First-principles data

| Crystal | Space group | Case | Method | Remark | Result | lab value |
|---|---|---|---|---|---|---|
| Hf3Cu6Ga5 | C2/m | neutral Ga vacancy (8-fold site), 28-atom cell, from the pure elements | r2SCAN | - | E_f 2.43 eV | - |
| MoNi4Pt3 | Immm | - | r2SCAN | - | volume 13.1 Å^3/atom | - |
| La2Zn | P4/mmm | - | r2SCAN | - | shear modulus of elasticity 22.9 GPa; Young's modulus 56.8 GPa; Poisson coefficient 0.24; density 6.24 g/cc; bulk modulus of elasticity 36.3 GPa; universal elastic anisotropy (AU) 0.86 | - |
| Li3Sr2NbN4 | Pnnm | (001) surface, ending in Li2SrN2 over Li2Sr2Nb2N4 | r2SCAN | - | calculated band gap at the surface 1.14 eV | - |
| rock salt CdS | - | - | PBEsol | - | volume 19.7 Å^3/atom | CdS (F-43m): volume 24.81 Å³/atom (diffraction) |
| HfHSBr | R3m | - | r²SCAN+rVV10 | - | energy offset between the first and second valence bands 1.24 eV | - |
| triclinic Y6CoBr10 | P-1, triclinic | - | r²SCAN+rVV10 | - | effective mass of electrons 31.00 m_e | - |
| BiCuOS | P4/nmm | holes | r²SCAN with spin–orbit coupling | The undoped crystal's own electrons and holes change the coefficient by 10 μV/K or more up to 10¹⁹ per cm³ at 600 K and up to 10²⁰ at 900 K, and the second set's often at heavier doping and lower temperature too. Those values, of which some even have their sign reversed, hang on the gap, and on giving electrons and holes the same relaxation time. r2SCAN usually makes a gap too narrow. HSE06 gives these bands a gap of 0.97 eV | Seebeck coefficient α for a doping density of 1e+18/cm³ at 300 K 651 μV K⁻¹; Seebeck coefficient α for a doping density of 1e+19/cm³ at 300 K 456 μV K⁻¹; Seebeck coefficient α for a doping density of 1e+20/cm³ at 300 K 265 μV K⁻¹; Seebeck coefficient α for a doping density of 1e+21/cm³ at 300 K 113 μV K⁻¹ | - |
| SmCuSn | P63/mmc | - | r2SCAN | - | absorptive part of the interband relative permittivity at 0.5 eV 10; absorptive part of the interband relative permittivity at 0.75 eV 18; absorptive part of the interband relative permittivity at 1 eV 53; absorptive part of the interband relative permittivity at 1.25 eV 27; absorptive part of the interband relative permittivity at 1.5 eV 25; absorptive part of the interband relative permittivity at 2 eV 11 | - |
| monoclinic Ag2NiAlO4 | P2/m, monoclinic | - | r2SCAN | - | volume 11.2 Å^3/atom | - |
| monoclinic C12H12CoO6 | P21/c, monoclinic | - | r²SCAN+rVV10 | - | depth of the other spin channel's band edge below the valence band maximum 0.69 eV; width of the fully spin-polarized energy window above the CBM 0.06 eV | - |
| monoclinic GaAl2N3 | C2/m, monoclinic | - | HSEsol | - | calculated lowest direct band-gap energy E_dir 4.871 eV | GaAl2N3 (alloy, P63mc): band gap 4.87 eV (film, optical transmittance and reflectance) |